| formula | symmetry | system | method | remark | result | observed |
|---|---|---|---|---|---|---|
| Ti-Pt-Ni-Zn compound TiPtNiZn | #119 | - | BEEF-vdW | - | density of states within about 0.2 eV of the Fermi level 0.660 states/eV per atom; mean Fermi velocity 1.616 10⁵ m/s | - |
| Bi2CoFeO6 | R3 | - | HSE06 hybrid DFT | - | calculated least direct gap 3.06 eV | - |
| mercury gold iodide (HgAuI₃) | #2 | - | r2SCAN+rVV10 | - | volume 36.8 Å³/atom | - |
| vanadium boride (V₃B₂) | #127 | (100) facet, top layer half a plane of V, then B | r2SCAN meta-GGA | - | tensile surface stress averaged over directions 2.6 N/m | - |
| YAg2GaS4 | I-4 | on the lattice of ScAg2GaS4 | r2SCAN+D3(BJ)-ATM | - | calculated band gap 2.19 eV | - |
| TlI₂Br₆ | #15 | - | r2SCAN+rVV10 | - | mean Bader basin volume (Tl) 19.6 Å³; mean Bader basin volume (I) 39.9 Å³; mean Bader basin volume (Br) 36.5 Å³ | - |
| tantalum vanadium gallium carbide (TaVGaC) | #164 | - | r2SCAN meta-GGA | - | volume 13.1 Å³/atom | - |
| InBiTeS₂ | #11 | - | r2SCAN+rVV10 | - | volume 28.3 Å³/atom | - |
| rocksalt indium phosphide | #225 | - | DFT-LDA | without LO-TO splitting | highest zone-center phonon frequency 180 cm-1 | InP (zinc blende, F-43m): highest zone-centre phonon = 305 cm⁻¹ (single crystal, 300 K, Raman scattering) |
| CuAlSnSe4 | I-4 | at 300 K | r2SCAN+rVV10 | - | lattice thermal conductivity (a) 4.6 W/(m K); lattice thermal conductivity (b) 4.6 W/(m K); lattice thermal conductivity (c) 6.0 W/(m K) | - |
| Ba3Au2Hg2As4 | P-3m1 | - | DFT (PBEsol) | - | lowest optical phonon at the zone centre (negative if imaginary) 20.63 cm⁻¹ | - |
| Cs3RbV2Br9 | C2/m | - | HSE06 hybrid DFT | - | calculated least direct gap 0.74 eV | - |